- ordered MgGeP1.5As0.5 (Pm), -3% strain applied along the [001] axis: HSE atomic volume 22.6 Å³/atom
- MgNi4P2 (R-3m): r²SCAN ε_2^inter(0.5 eV) 81, ε_2^inter(0.75 eV) 39, ε_2^inter(1 eV) 19, ε_2^inter(1.25 eV) 12, ε_2^inter(1.5 eV) 9.2, ε_2^inter(2 eV) 17
- junction between AlGaN (Al content 18.75%) and In0.125Al0.75Ga0.125N on a (0001) Al0.1875Ga0.8125N substrate: HSE06+SOC (remark: this method failed a lab check: barrier for holes) hole barrier from Al0.1875Ga0.8125N into In0.125Al0.75Ga0.125N 0.221 eV
- ordered MgHf0.5Zr1.5N3 (C2/m): r²SCAN shear modulus G 158 GPa, Young's modulus E 383 GPa
- Sc2FeGe2 (C2/m): r²SCAN n(Sc 3d) per atom summed over filled states 1.9, band center ε_3d − E_F of occupied Sc states -1.91 eV, n(Fe 3d) per atom summed over filled states 6.8, band center ε_3d − E_F of occupied Fe states -2.39 eV, n(Ge 4s) per atom summed over filled states 1.4, band center ε_4s − E_F of occupied Ge states -9.17 eV
- barite (barium sulphate): r²SCAN B_0 58 GPa [lab value: bulk modulus = 55 GPa (295 K, Voigt-Reuss-Hill average of measured elastic constants)]
- As2 Bi4 Te3(0001) slab (P-3m1): r²SCAN+D4 γ_surf 0.18 J m-2
- ZrSe2/BiClTe van der Waals heterostructure: r²SCAN+rVV10 with HSE06 band edges electron barrier from BiClTe into ZrSe2 -0.428 eV
- C5H12BaCl2O11P2 (C2/m): r²SCAN r²SCAN energy gap without spin-orbit interaction 4.75 eV
- Ruddlesden-Popper dicalcium manganate (I4_1/acd), V_Ca migration, ion charge: 2, path: the easiest: r²SCAN+U on a learned potential's paths barrier height for migration 1.63 eV
- cubic SrF2 (111)/orthorhombic RuGa2 (001) junction: r²SCAN+rVV10 with HSE06 band edges hole barrier from SrF2 into RuGa2 -6.13 eV, electron barrier from RuGa2 into SrF2 2.36 eV
- N1 Te1 U1 (P4/nmm): r²SCAN saturation magnetic polarisation J_s 0.18 T, degree of spin polarisation at the Fermi energy 98 %
- GaP (gallium(III) phosphide), He interstitial migration, zinc-blende, neutral: CCSD(T) embedded in RPA+ (remark: The region's orbitals weren't clearly set apart from the rest in both structures, so the two regions may not be alike) activation energy for 3D migration 0.78 eV
- Ag2 S3 Sn1 Te1 Zn1 (Cm), conduction electrons: r²SCAN+SOC (remark: The undoped crystal's own electrons and holes change the coefficient by 10 μV/K or more up to 10¹⁸ per cm³ at 600 K and up to 10¹⁹ at 900 K, and the second set's often at heavier doping and lower temperature too. Those values hang on the gap, and on giving electrons and holes the same relaxation time. r2SCAN usually makes a gap too narrow. HSE06 gives these bands a gap of 0.89 eV) S (600 K, doping 1e+18 cm⁻³) -215 μV K⁻¹, S (600 K, doping 1e+19 cm⁻³) -158 μV K⁻¹, S (600 K, doping 1e+20 cm⁻³) -74 μV K⁻¹
- rubidium copper oxide (RbCuO) (I4/mmm): r²SCAN formation energy per atom -1.06 eV atom⁻¹
- Sb1 Se4 Sn2 (Fdd2): r²SCAN+rVV10 DOS at the Fermi level (SOC included) 0.23 per eV per atom
- C1 F2 La2 (P-3m1): r²SCAN maximum polar LO phonon wavenumber 503 cm-1
- Ba3PtO4 (I4/mmm): GGA-PBEsol minimum optical phonon frequency ω_min at the Γ point (imaginary modes negative) 12.16 cm-1
- ordered Ge0.125Si0.875 (P-43m), H interstitial (H_i), at the chemical potential limit most favorable to the defect: r²SCAN with HSE06 band edges charge-state +1 formation energy (E_F at the VB maximum) 1.57 eV, charge-state 0 formation energy (E_F at the VB maximum) 2.37 eV, charge-state -1 formation energy (E_F at the VB maximum) 2.92 eV
- Hg1 S2 Se1 Zn2 (R3m), neutral S interstitial (S_i), 24-atom cell, μ_i = μ_i(pure element): vdW-DF-C09 (remark: doubtful: it includes the strain energy of another functional's geometry) formation enthalpy 2.27 eV
- ordered K0.5Li0.5PuO2 (Cmcm): r²SCAN hole effective mass along the a axis 5.7 m_0
- hafnium tantalum carbide (Hf4Ta5C6) (Cm): GGA-PBEsol B_0 242 GPa
- Cs2CdHgSb2 (P-6m2): r²SCAN atomic volume 40.9 Å³/atom
- Ta-Be compound Ta2Be (I4/mcm), (100) facet: r²SCAN E_vac − E_F 4.11 eV
- Hf-Mn-Co compound HfMnCo2 (P4/mmm): r²SCAN saturation magnetic polarisation J_s 1.08 T, degree of spin polarisation at the Fermi energy 45 %
- ScInN2 (P3m1), Sn substituting for Sc (site 1 of 3), 1 in 9: r²SCAN unit-cell edge length a 3.578 Å, lattice parameter c 16.35 Å, doped-site bond distance d_avg, averaged over the 4 nearest neighbours 2.092 Å, relative change in mean atomic volume 1.662 %
- scandium sulfide (Sc3S4) (I4/mmm): r²SCAN+D3(BJ) density of electronic states g(E) within roughly 0.2 eV on either side of the Fermi level 0.267 states/eV per atom
- lithium strontium phosphide (LiSrP) (P6_3/mmc), (11-20) facet, 8.7 Å slab: rVV10 theoretical band gap 0.83 eV
- Pd2 Rh1 Sc1 Sn3 Y2 (Amm2): r²SCAN bare intraband plasma frequency ħω_p 3.10 eV, minimum principal-axis bare plasma energy ħω_p,min 1.84 eV, lowest plasmon excitation energy 14.39 eV, fraction of incident sunlight absorbed by an opaque specimen 49 %, fraction of daylight transmitted by a 10-nm-thick film 21 %, width of the photon-energy range with hyperbolic dispersion 0.29 eV
- NaMnSi2O6 (C2/c): BLYP highest spin moment of any atom 3.611 μ_B
- Sc2Fe3Si (Amm2): r²SCAN Si atomic magnetic moment μ(Si) -0.03 μ_B
- grossular (Ca3Al2Si3O12), Li dopant on a Ca site (Li_Ca), at the chemical potential limit most favorable to the defect: r²SCAN with HSE06 band edges (remark: further charges may be stable) ΔH_f (E_F = E_VBM + E_g/2) -0.07 eV